How well do first-principles methods describe fluorite CaF2?

C12. Calculations give 48.14 GPa with PBEsol, 31.6 GPa with revPBE, 48.6 GPa with r²SCAN, 44.9 GPa with optB86b-vdW, 53.87 GPa with PET-MAD-S 1.6 (machine-learned potential), 56.61 GPa with PBEsol+D3(BJ), 42.8 GPa with HSE06, 45.7 GPa with vdW-DF3-opt2, 43.2 GPa with PBE0, 36.83 GPa with MACE-MPA-0 (machine-learned potential), 50.8 GPa with OFR2, 39.77 GPa with PBE, 59.53 GPa with LDA and 49.2 GPa with HSEsol. In the lab it is 44 GPa (single crystal, 298 K, adiabatic) and 43.98 GPa (single crystal, 298 K).

Formation energy. Calculations give -4.258 eV/atom with PET-MAD (a learned potential that was trained on r2SCAN), at its own relaxed structure and not DFT's, -4.096 eV/atom with PBE0, -3.956 eV/atom with PBEsol, -4.112 eV/atom with optB86b-vdW, -4.348 eV/atom with LAK, -4.095 eV/atom with rev-vdW-DF2, -3.936 eV/atom with MS2, -4.245 eV/atom with r²SCAN, -3.929 eV/atom with OFR2, -4.19 eV/atom with the RPA on formation and cohesion (on r2SCAN's orbitals), -3.926 eV/atom with revTPSS, -4.218 eV/atom with LDA, -3.931 eV/atom with PBE and -4.079 eV/atom with HSE06. Measurements give -1219.6 kJ/mol, or -4.2134 eV/atom (formation enthalpy, fluorite, 298.15 K) and -1228 kJ/mol, or -4.2425 eV/atom (formation enthalpy, 298 K).

Entropy at 300 K. Calculations give 69.48 J/(K mol CaF2) with PET-OMAD-S (machine-learned potential), 69.18 J/(K mol CaF2) with PBEsol, 64.89 J/(K mol CaF2) with LDA, 72.81 J/(K mol CaF2) with PBE and 66.09 J/(K mol CaF2) with r²SCAN. In the lab it is 68.87 J/(mol K) (standard entropy, fluorite, 298 K), 68.5 J/(mol K) (standard entropy, 298 K), 16.39 cal/(mol K) (standard entropy, fluorite, 298 K) and 16.4 cal/(mol K) (standard entropy, fluorite, 298 K).

C11. Calculations give 186.2 GPa with LDA, 154 GPa with PBE, 176 GPa with r2SCAN+rVV10, 139 GPa with RPBE, 176 GPa with SCAN, 165 GPa with PBE0, 173 GPa with HSE06+D3, 166.4 GPa with PBEsol, 162 GPa with B3LYP, 175 GPa with r2SCAN+D3, 165 GPa with HSE06, 162 GPa with vdW-DF-cx, 159 GPa with revTPSS and 172 GPa with r²SCAN. Measurements give 164.2 GPa (single crystal, 298 K), 165 GPa (single crystal, 220 K) and 171.2 GPa.

Thermal expansion at 300 K. Calculations give 18.49 10⁻⁶/K with PBEsol, 20.7 10⁻⁶/K with first-order quasi-harmonic phonons in HSE06 (with r2SCAN's k-mesh correction), 23.3 10⁻⁶/K with fully quasi-harmonic phonons in HSE06 (with r2SCAN's k-mesh correction), 18.4 10⁻⁶/K with r2SCAN, quasi-harmonic to first order, 18.4 10⁻⁶/K with r²SCAN, 19.35 10⁻⁶/K with PET-OMAD-S (machine-learned potential), 20.63 10⁻⁶/K with PBE, 17.7 10⁻⁶/K with a learned potential, quasi-harmonic to first order, on a structure that the potential relaxed and DFT didn't and 15.84 10⁻⁶/K with LDA. Experiment gives 18.7 10⁻⁶/K, 19.5 10⁻⁶/K and 19.6 10⁻⁶/K (295 K).

Shear modulus. Calculations give 41.8 GPa with HSE06, 34.74 GPa with SevenNet-0 (machine-learned potential), 44.1 GPa with r²SCAN, 44.78 GPa with PBEsol+D3(BJ), 41.1 GPa with B3LYP, 38.2 GPa with PBE, 42.1 GPa with PBE0, 45 GPa with r2SCAN+rVV10, 45.7 GPa with LAK, 47.3 GPa with LDA, 39.8 GPa with PBE+D3, 40.8 GPa with rVV10, 42.11 GPa with PBEsol and 41.4 GPa with optB88-vdW. In the lab it is 42 GPa (cubic, 293 K, polycrystal average from single-crystal data), 42.5 GPa (fluorite), 42.7 GPa (polycrystal, 298 K, Hill average computed from single-crystal elastic constants) and 42.4 GPa (fluorite, 298 K).